Computed values

hexagonal CdTe
functional: HSE06 hybrid DFT
computed bandgap energy: 1.54 eV
experimental value: CdTe (P63mc): band gap 1.47 eV (film, UV-Vis absorption)

cubic DyZrHg2 [Fm-3m]
functional: r2SCAN meta-GGA
remark: 4f levels left out
computed bandgap energy: 0.00 eV

monoclinic ScGa2O4 [C2/m]
functional: HSE06 hybrid DFT
computed bandgap energy: 4.13 eV

hexagonal Nb4GaC2As [P-6m2], at 3 GPa
functional: DFT-LDA
computed bandgap energy: 0.00 eV

tetragonal FeP [I4_1md]
functional: r2SCAN meta-GGA
computed bandgap energy: 0.00 eV

LiBa2ReN4 [P21/m]
functional: GW (G₀W₀@r2SCAN)
computed bandgap energy: 3.19 eV

trigonal Sn2SSeTe2 [P3m1]
functional: HISS
computed bandgap energy: 0.00 eV

NiAuO2(NO3) [P-1]
functional: r2SCAN+rVV10
computed bandgap energy: 0.00 eV

monoclinic Li3Y2AcS6 [C2/m]
functional: r2SCAN meta-GGA
computed bandgap energy: 2.54 eV

rhombohedral Zn3ScInSe6 [R3]
functional: HSE06 hybrid DFT
computed bandgap energy: 2.41 eV

Al2SeS [R3m]
functional: r2SCAN+rVV10
computed bandgap energy: 0.00 eV

trigonal MgCdS2 [P3m1]
functional: HSE06 hybrid DFT
computed bandgap energy: 3.02 eV

bixbyite Mn2O3 [Ia-3]
functional: LAK
computed bandgap energy: 0.00 eV
experimental value: Mn2O3 (Ia-3): band gap 1.4 eV (film, optical absorptance)

CdCN2 [R-3m]
functional: HSE06 hybrid DFT
computed bandgap energy: 3.63 eV

CrZrO4 [I41/a]
functional: r2SCAN+U
computed bandgap energy: 1.37 eV

tetragonal TaIr3Al2 [P4/mmm], at 20 GPa
functional: TASK
computed bandgap energy: 0.00 eV

orthorhombic Ba3InAlGe2 [Imm2]
functional: r2SCAN meta-GGA
computed bandgap energy: 0.00 eV

monoclinic Sc2Te2Se [Cc], +4.5% shear deformation between [010] and [001]
functional: GLLB-SC
computed bandgap energy: 1.28 eV

tetragonal CaAlIn5 [P4/mmm]
functional: HSE06 hybrid DFT
computed bandgap energy: 0.00 eV

tetragonal Rb2TlMn2F7 [I4/mmm]
functional: HSE06 hybrid DFT
computed bandgap energy: 4.79 eV

cotunnite-type PbBr2 [Pnma]
functional: B3LYP
computed bandgap energy: 3.90 eV
experimental value: optical gap 3.93 eV (8 K, two-photon excitation spectroscopy)

tetragonal Ni5Cu2Sn [I4/mmm]
functional: HSE06 hybrid DFT
computed bandgap energy: 0.00 eV

Ce3Pr4PmN8 [R-3m]
functional: HSE06 hybrid DFT
remark: 4f levels left out
computed bandgap energy: 0.00 eV

SiTeSe [I212121]
functional: HSE06 hybrid DFT
computed bandgap energy: 1.97 eV